First-principles data

formula & symmetry & case & theory & mean atomic volume [Å³ per atom] & measured \\
\hline
rhombohedral Ba$_{2}$PCl & R$\bar{3}$m, rhombohedral & - & PET-OMAD-S (machine-learned potential) & 34.2 & volume 35.15 Å³/atom (diffraction) \\
TiWRuAl & F-43m & - & r²SCAN & 15.0 & - \\
rock-salt BaS & - & under biaxial strain of -0.5% in the (001) plane & PBEsol & 31.6 & unstrained BaS (Fm-3m): volume 32.58 Å³/atom (diffraction) \\
elpasolite Cs$_{2}$NaInBr$_{6}$ & - & - & r2SCAN+rVV10 & 33.7 & - \\
monoclinic Ca$_{2}$MgGaN$_{3}$ & Cm, monoclinic & - & r²SCAN & 14.2 & - \\
cubic K$_{3}$LiI$_{4}$ & Pm$\bar{3}$m, cubic & - & PET-OMAD-S (machine-learned potential) & 39.6 & - \\
tetragonal KFePdF$_{6}$ & P4mm, tetragonal & - & r2SCAN+U & 15.4 & - \\
rhombohedral InGaN$_{2}$ & R$\bar{3}$m, rhombohedral & under biaxial strain of -1% in the (0001) plane & PBEsol & 10.8 & - \\
rhombohedral LiYS$_{2}$ & R$\bar{3}$m, rhombohedral & - & r2SCANh & 20.4 & - \\
rhombohedral SrCu$_{2}$Ga & R$\bar{3}$m, rhombohedral & - & r2SCAN+rVV10 & 20.4 & volume 20.96 Å³/atom (diffraction) \\
wurtzite BN & - & P = 5 GPa & MACE-MPA-0 (machine-learned potential) & 5.8 & BN (F-43m) at ambient pressure: volume 5.91 Å³/atom (diffraction) \\
rhombohedral ZnSiN$_{2}$ & R$\bar{3}$m, rhombohedral & - & PET-OMat-S (machine-learned potential) & 8.8 & - \\
BaNi2P4 & Cmce & - & r²SCAN & 17.6 & - \\
rhombohedral Tl$_{2}$Sn$_{2}$Te$_{3}$ & R$\bar{3}$m, rhombohedral & - & optB86b-vdW & 33.7 & - \\
cubic AcPtSb & F$\bar{4}$3m, cubic & - & r²SCAN & 29.0 & - \\
rhombohedral KBiFeSbO$_{6}$ & R3, rhombohedral & - & r²SCAN & 12.6 & - \\
cubic Li$_{3}$Tl & Fm$\bar{3}$m, cubic & - & PBE & 18.6 & volume 18.55 Å³/atom (diffraction) \\
hexagonal NiSe & P6$_{3}$/mmc, hexagonal & - & PBE & 15.5 & volume 15.55 Å³/atom (diffraction) \\
hexagonal TiWRuC & P$\bar{6}$m2, hexagonal & - & PET-MAD-S 1.6 (machine-learned potential) & 12.6 & - \\
ζ′-Au$_{5}$Sn & - & - & r²SCAN & 18.4 & volume 17.88 Å³/atom (diffraction) \\
orthorhombic CsTiBO$_{4}$ & Imm2, orthorhombic & - & r²SCAN & 15.2 & - \\
trigonal TiGe & P$\bar{3}$m1, trigonal & - & PBEsol & 16.9 & - \\
trigonal LuAgTe$_{2}$ & P$\bar{3}$m1, trigonal & - & r2SCAN+rVV10 & 27.4 & - \\
GaAs & - & under biaxial strain of +3% in the (001) plane & Tersoff (force field) & 23.4 & unstrained GaAs (F-43m): volume 22.59 Å³/atom (diffraction) \\